Computed values

We ran HSE06@PBE on wurtzite AlN ((0001) plane strained biaxially by -0.75%) and found that its computed electronic band gap is 5.70 eV. When unstrained AlN (wurtzite, P63mc) is measured, the band gap is 6.02 eV (298 K).
When Cs₂AlClF₄ in I4/mcm, #140 is calculated with DFT (r2SCAN), the computed electronic band gap is 4.52 eV.
We ran DFT (PBE) on RbAg2VS4 in P-42m and found that its ρ is 3.18 g/cm³ and its E_coh per atom is 3.61 eV per atom.
We ran VASP (PBEsol) on ZnTe with Na impurities at 10^19.5 cm⁻³, grown at 1000 °C under conditions corresponding to 1 on a scale from anion-poor (0) to anion-rich (1) and found that its log₁₀(p/cm⁻³) is 19.64 and its log10 of the compensating charge density in cm⁻³ is 17.96.
We ran r²SCAN linear response, Monte Carlo on rhombohedral FeF₃ (transition: Néel) and found that its Néel point calculated by the linear-response method is 491 K. Measurements on it find a Néel temperature of 365 K (approximate).
When LiCa₂Ta₃O₁₀ in I4̄m2, #119 is calculated with DFT (r2SCAN), the ρ is 6.27 g/cm³, the energy relative to the most stable decomposition products is 84 meV per atom and the E_coh per atom is 6.75 eV per atom.
We ran DFT (PBEsol) on Sc₃InN₄ in I4/mmm, #139 (remark: doubtful) and found that its wavenumber of the lowest-lying optical phonon at the Brillouin zone centre (negative if imaginary) is 169.1 1/cm and its mode-averaged Grüneisen parameter at room temperature is 1.882.
We ran DFT (r2SCAN) on HfTa₁₅O₃₅ in Pm, #6 and found that its fraction of incident solar radiation absorbed by a flat surface is 83 %, its localized surface plasmon resonance quality factor −ε_1/ε_2 at 633 nm is 0.00, its optical reflectance for 633 nm light is 16 %, its visible light transmittance of a film 10 nm thick is 81 %, its reflectance difference between polarizations at 633 nm is 5 points and its principal plasma energy ratio ħω_p,mid/ħω_p,max is 0.93.
When VIr₃ in Pm3̄m, #221 is calculated with optB88-vdW, the computed electronic band gap is 0.00 eV.
We ran hybrid DFT (HSE06) on wurtzite BSb and found that its computed smallest direct gap is 2.00 eV, its ρ is 6.19 g/cm³ and its energy relative to the most stable decomposition products is 304 meV per atom.
We ran r²SCAN+rVV10 on Na₂Sn(OH)₆ in R3̄, #148 and found that its energy gain from the polar distortion is 0.0 meV per atom and its ferroelectric switching barrier is 0.0 meV per atom.
When BaNb₃O₇ in I4̄m2, #119 is calculated with r²SCAN, from the optical spectrum, the conduction-electron plasma energy is 4.35 eV.
We ran GFN1-xTB (tight binding) on BN in Fmm2, #42 (at a pressure of 2 GPa) and found that its V/N is 8.4 A^3/atom. In the lab, BN (F-43m) at ambient pressure shows a volume of 5.91 Å³/atom (diffraction).
When tin-doped Al₃₁Ga₁₄In₃N₄₈ subjected to +2% strain is calculated with our DFT code (r²SCAN, Freysoldt), the (+1/−1) charge transition level (CTL) depth is -0.230 eV, the U_eff is 0.545 eV and the E_opt is 1.03 eV.
When a sheet of GeSb₂STe₃ in R3m, #160 (1 layer thick) is calculated with rev-vdW-DF2, the computed smallest direct gap is 0.435 eV.
We ran DFT (r2SCAN) on Lu₃BeB₅ in P6̄2m, #189 and found that its V/N is 11.7 A^3/atom.